DFT results

## C20H20N4 [P-1]
HSE results
calculated minimum direct energy gap: 3.86 eV
calculated band gap with SOC: 3.86 eV

## orthorhombic lanthanum hafnium tantalum oxide (LaHfTaO6) [Pna21, #33]
HSE results
calculated minimum direct energy gap: 5.76 eV
mass density: 8.21 g/cm3
energy relative to the most stable decomposition products: -4 meV/atom

## Cu2Te [Fm-3m]
HSE results
calculated minimum direct energy gap: 0.89 eV

## C11H12ClN [P21]
HSE results
calculated minimum direct energy gap: 3.82 eV
calculated band gap with SOC: 3.80 eV

## monoclinic C10H15N3O2 [P2/c, #13]
HSE results
calculated minimum direct energy gap: 2.27 eV
calculated band gap with SOC: 2.27 eV

## hexagonal cobalt aluminum americium sulfide (CoAlAm3S7) [P63, #173]
HSE results
calculated minimum direct energy gap: 0.59 eV

## monoclinic lead technetium chloride (PbTcCl6) [C2/m, #12]
HSE results
calculated minimum direct energy gap: 2.89 eV

## orthorhombic lead tin selenide (Pb2SnSe3) [Immm, #71]
HSE results
calculated minimum direct energy gap: 0.24 eV
calculated band gap with SOC: 0.11 eV
calculated minimum vertical band gap in the presence of SOC: 0.11 eV
experiment: Pb2SnSe3 (alloy, Fm-3m): band gap 0.1 eV (film, doped, 2 K, infrared Landau-level magneto-spectroscopy)

## Cs8Fe2O7 [P21/c]
HSE results
calculated minimum direct energy gap: 3.04 eV

## monoclinic C8H7O2RbTe [P21/c, #14]
HSE results
calculated minimum direct energy gap: 2.74 eV
calculated band gap with SOC: 2.57 eV
calculated minimum vertical band gap in the presence of SOC: 2.70 eV

## tetragonal strontium zinc silicate [P-421m, #113]
HSE results
calculated minimum direct energy gap: 6.28 eV

## KCoIO6 [P312]
r²SCAN results
calculated minimum direct energy gap: 0.92 eV
calculated band gap with SOC: 0.91 eV

## tetragonal thallium cadmium selenide (Tl2CdSe4) [I-4, #82]
HSE results
calculated minimum direct energy gap: 0.91 eV
calculated band gap with SOC: 0.76 eV
calculated minimum vertical band gap in the presence of SOC: 0.76 eV
experiment: band gap 0.84 eV (thiogallate type)

## spinel ZnGa2O4 [Fd-3m]
HSE results
calculated minimum direct energy gap: 4.61 eV
calculated band gap with SOC: 4.39 eV

## trigonal BaHoIO6 [P312, #149]
HSE results
remark: 4f levels left out
calculated minimum direct energy gap: 4.13 eV
calculated band gap with SOC: 4.12 eV
calculated minimum vertical band gap in the presence of SOC: 4.12 eV

## trigonal potassium lithium chromium hydride (K2LiCrH6) [P-3m1, #164]
HSE results
calculated minimum direct energy gap: 4.76 eV